Computed values

Compound & Symmetry & System & Method & Entropy at 298.15 K [J/(mol K)] & experiment \\
\hline
tetragonal titanium monoaluminide (TiAl) & I4$_{1}$/amd, no. 141 & - & PET-OMAD-S (machine-learned potential) & 50.32 & TiAl (δ): standard entropy = 52.3 J/(mol K) (298 K) \\
tetragonal Mo$_{2}$Ti & I4/mmm, no. 139 & - & PET-OMAD-S (machine-learned potential) & 83.31 & - \\
Be & P63/mmc & at 6 GPa & GGA-PBE & 8.100 & Be (hcp, P63/mmc) at ambient pressure: standard entropy = 9.5 J/(mol K) (298 K) \\
trigonal C$_{2}$Hf$_{2}$NTa & P$\bar{3}$m1, no. 164 & - & GGA-PBEsol & 122.16 & - \\
layered lithium cobalt dioxide (LiCoO2) & - & - & PET-OMAD-S (machine-learned potential) & 53.08 & standard entropy = 52.44 J/(mol K) (298.15 K, adiabatic calorimetry) \\
rhombohedral ordered Si$_{0.5}$Ge$_{0.5}$ & R$\bar{3}$m, no. 166 & - & PET-OMAD-S (machine-learned potential) & 25.97 & - \\
NiAs-type PtSn & P63/mmc & at 2 GPa & PET-OMAD-S (machine-learned potential) & 81.72 & - \\
Ga4P3As & R3m & - & GGA-PBEsol & 221.44 & - \\
θ-TaN & P-6m2 & - & PET-OMAD-S (machine-learned potential) & 37.20 & TaN (phase not stated): standard entropy = 41.8 J/(mol K) (single crystal, 298 K) \\
2H-silver cobaltite (AgCoO2) & - & - & PET-OMAD-S (machine-learned potential) & 74.08 & - \\
ZrHfO4 & I41/a & - & PET-OMAD-S (machine-learned potential) & 117.42 & - \\
O3-NaO$_{2}$Sc & - & - & GGA-PBEsol & 73.04 & - \\
D022-TiGa3 & I4/mmm & - & GGA-PBEsol & 129.20 & - \\
2H-copper(I) gallium oxide (CuGaO2) & - & - & GGA-PBEsol & 84.56 & CuGaO2 (R-3m): standard entropy = 83.3 J/(mol K) (298 K) \\
tetragonal AlNaSi & P4/nmm, no. 129 & at a pressure of 6 GPa & GGA-PBEsol & 75.03 & - \\
rhombohedral ordered ZnS$_{0.5}$Te$_{0.5}$ & R3m, no. 160 & - & GGA-PBEsol & 71.02 & - \\